Simulation summary

CdZn3Hg2S5Se (space group Cm), +3.6% biaxial strain in the (001) plane, other dimensions held
functional: DFT-HSE06
calculated smallest direct gap: 1.257 eV
energy relative to the unstrained cell: 25.76 meV/atom
mean in-plane stress, positive in tension: 4.568 GPa

AgCd2GaSe4 (silver cadmium gallium selenide) (space group Cm, no. 8), (010) biaxial strain, ε∥ = +2%, ε⊥ = 0
functional: r2SCANh
calculated smallest direct gap: 0.542 eV
measured: unstrained AgCd2GaSe4 (Pmn21): band gap 1.7 eV (293 K, optical absorption edge)

Mg2TiO4 (magnesium titanium oxide) (space group Pbam, no. 55)
functional: DD-r2SCANH
calculated smallest direct gap: 5.145 eV

KCN5O2 (space group Cc, no. 9)
functional: DD-RSH-CAM
calculated smallest direct gap: 6.623 eV

Na3H2I (space group Immm, no. 71), (010) slab, 9.4 Å thick
functional: HISS
calculated smallest direct gap: 4.982 eV

CdGa2S4 (space group I-4), on the lattice of CoGa2S4
functional: DFT-r2SCAN
calculated smallest direct gap: 2.894 eV
measured: unstrained CdGa2S4 (thiogallate, I-4): smallest direct gap 3.25 eV (300 K, forbidden transition, optical)

Rb2KCu3P2 (rubidium potassium copper phosphide) (space group R-3m, no. 166)
functional: DFT-HSE06
calculated smallest direct gap: 2.133 eV
median energy of the optical transitions: 4.693 eV

CsPdCl3 (cesium palladium chloride) (space group C2/m, no. 12), constrained to the CsPdBr3 lattice
functional: DD-r2SCANH
calculated smallest direct gap: 5.601 eV

MgLa2SnO6 (magnesium lanthanum tin oxide) (space group R-3, no. 148)
functional: DFT-r2SCAN
calculated smallest direct gap: 5.107 eV

GaAl2Sb3 (gallium aluminum antimonide) (space group Imm2, no. 44)
functional: DFT-HSE06
calculated smallest direct gap: 1.625 eV

wurtzite BeTe, +1.5% biaxial strain parallel to (11-20)
functional: GW (G0W0 from r2SCAN)
calculated smallest direct gap: 3.874 eV
measured: unstrained BeTe (F-43m): smallest direct gap 4.1 eV (298 K)

BeZn2SeTe2 (space group P3m1, no. 156), (11-20) slab, 6.1 Å thick
functional: DFT-PBEsol
calculated smallest direct gap: 1.804 eV

C8H7NTe2 (space group P21, no. 4)
functional: r2SCAN+D4
calculated smallest direct gap: 0.787 eV

C52H32N6 (space group P-1, no. 2), at a pressure of 0.5 GPa
functional: HSE06+D3
calculated smallest direct gap: 2.388 eV

GaBr2I (space group P63/mmc, no. 194), -1% biaxial strain parallel to (11-20)
functional: DFT-HSE06
calculated smallest direct gap: 2.045 eV

LiNbCoAl (space group F-43m)
functional: SG4
calculated smallest direct gap: 1.075 eV